First-principles data

| Compound | Symmetry | System | observed | Functional | Remark | Result |
|---|---|---|---|---|---|---|
| ZnIr₂Se₄ | Fd-3m | electrons | - | r2SCAN+SOC | The undoped crystal's own electrons and holes change the coefficient by 10 μV/K or more up to 10¹⁹ per cm³ at 900 K, and the second set's often at heavier doping and lower temperature too. Those values hang on the gap, and on giving electrons and holes the same relaxation time. r2SCAN usually makes a gap too narrow. HSE06 gives these bands a gap of 1.59 eV | Seebeck coefficient (1e+18 cm⁻³ doping, 600 K) -605 μV/K; Seebeck coefficient (1e+19 cm⁻³ doping, 600 K) -410 μV/K; Seebeck coefficient (1e+20 cm⁻³ doping, 600 K) -224 μV/K; Seebeck coefficient (1e+21 cm⁻³ doping, 600 K) -103 μV/K |
| Sc₆Ge₂PTe₃ | C2/m | - | - | r2SCAN | metallic, and in good metals electrons carry most of the heat | bulk modulus divided by modulus of rigidity 1.51; longitudinal acoustic velocity 5.35 km s⁻¹; speed of sound (transverse waves) 3.17 km s⁻¹; average speed of sound 3.51 km s⁻¹; Debye temperature θD 369 K; minimum lattice thermal conductivity 0.81 W/(m·K) |
| CrB-type CaSi | Cmcm | - | - | r2SCAN | - | shortest Si–Si distance 2.44 Å; minimum Ca–Si interatomic distance 3.09 Å |
| Ni5Rh2Ga | P4/mmm | - | - | r2SCAN | - | maximum on-site magnetic moment 1.06 Bohr magnetons; Js 0.63 T; absolute spin polarisation at the Fermi level 61 %; lowest energy among non-FM spin configurations, referenced to FM 11 meV per magnetic atom |
| Cu₂B₂Se₃S | C2 | - | - | r2SCAN | - | ν of the strongest IR band 492 cm-1; integrated IR intensity (strongest peak) 613 km/mol; combined IR intensity of all vibrational modes 2002 km/mol; maximum polar-mode LO frequency ωLO 630 cm-1 |
| Cs₅GeAs₃ | Pnma | - | - | r2SCAN+rVV10 | - | mean Cs Bader volume 38.2 Å³; mean Ge Bader volume 22.8 Å³; mean As Bader volume 44.0 Å³ |
| RbMnCr₂O₈ | P-1 | - | - | r2SCAN+U | - | density of states effective mass for electrons 11 mₑ; effective conduction band density of states (300 K) 9.4e+20 cm⁻³; gap to the next-higher conduction band in the same spin channel 0.59 eV; mh 6.8 mₑ; hole density-of-states effective mass 5.4 mₑ; VB effective density of states at 300 K 3.2e+20 cm⁻³ |
| KCd₄As₃ | R-3m | holes | - | r2SCAN+SOC | The undoped crystal's own electrons and holes change the coefficient by 10 μV/K or more up to 10¹⁹ per cm³ at 300 K, up to 10²⁰ at 600 K and up to 10²⁰ at 900 K, and the second set's often at heavier doping and lower temperature too. Those values, of which some even have their sign reversed, hang on the gap, and on giving electrons and holes the same relaxation time. r2SCAN usually makes a gap too narrow | maximum power factor per unit relaxation time (PF/τ) for Seebeck magnitudes ≥ 100 μV/K at 300 K 3.6 ×10¹⁰ W/(m K² s); maximum power factor per unit relaxation time (PF/τ) for Seebeck magnitudes ≥ 100 μV/K at 600 K 13 ×10¹⁰ W/(m K² s); maximum power factor per unit relaxation time (PF/τ) for Seebeck magnitudes ≥ 100 μV/K at 900 K 26 ×10¹⁰ W/(m K² s) |
| Ca₂Pt₃PdZn₄ | C222 | Al substitutional on Zn (site 2 of 3), 1 of 12 replaced | - | PET-OMAD-S (machine-learned potential) | - | substitution energy E_sub -0.80 eV |
| Pd₃In(311) surface | Pm-3m | film thickness 4.8 Å | - | HISS | - | theoretical Eg 0.00 eV |
| La₄AsP₂S | Imma | - | - | r2SCAN+rVV10 | - | unscreened Drude plasma frequency ħω_p 3.37 eV; energy of the lowest plasmon mode 1.08 eV; spectral width of the transmission window above the plasmon 0.37 eV; absorptance averaged over the solar spectrum in the opaque limit 67 %; T_lum (film thickness 10 nm) 51 %; hyperbolic window width 0.00 eV |
| monazite-type SrCrO₄ | - | - | band gap = 2.44 eV (powder, UV-visible diffuse reflectance) | HSE06 | - | theoretical smallest direct gap 4.31 eV; theoretical Eg (with SOC) 4.28 eV |
| SrLaAuSe₂S | Cmcm | Se vacancy defect | - | r2SCAN+rVV10 with HSE06 band edges | further charges may be stable | zero-phonon energy for electron capture at a centre of charge +2 1.46 eV; Franck–Condon shift for electron capture at charge +2 0.84 eV; average phonon energy for electron capture in charge state +2 10 meV; lower limit on the Huang–Rhys factor for electron capture by a center of charge +2 83.0; classical activation energy for non-radiative electron capture by a centre of charge +2 0.11 eV; luminescence band maximum for radiative capture of an electron by the defect with charge +2 0.62 eV |
| C₂H₁₂Cl₆N₆Sn | C2/c | - | - | r2SCAN+rVV10 | - | E(VB) − E(VB−1) 0.00 eV |
| K2HfH6 | P-62m | Hf on K's site | - | r2SCAN with HSE06 band edges | - | E_ZPL (hole capture, initial charge +2) 2.61 eV; relaxation energy for hole capture in charge state +2 0.46 eV; mean energy of the phonons coupled to hole capture by a centre of charge +2 137 meV; classical barrier for nonradiative hole capture in charge state +2 2.51 eV; peak photon energy emitted if hole capture by the +2 charge state is radiative 2.15 eV; emission FWHM at 300 K for hole capture in charge state +2 0.59 eV |
| K₂SeBr₄ | I4/mmm | - | - | r2SCAN+rVV10 | - | ab-plane hole mass 4.0 mₑ |